1. LaYPS (R3m), (11-20) surface, 10.1 Å film: r2SCAN density of states within about 0.2 eV of the Fermi energy 0.384 states/eV per atom
2. B19 VPt, +0.8% strain applied along the [010] axis: PBEsol atomic volume 14 Å³ per atom [experimental value: unstrained VPt (P4/mmm): volume 14.08 Å³/atom (diffraction)]
3. cubic ordered Cs0.5Rb0.5VN2 (#216), +1% strain applied along the [110] axis: PET-OMAD-S (machine-learned potential) atomic volume 18 Å³ per atom
4. hexagonal Fe2CuGe (#194): r2SCAN total magnetic moment per atom 1.4 μB/atom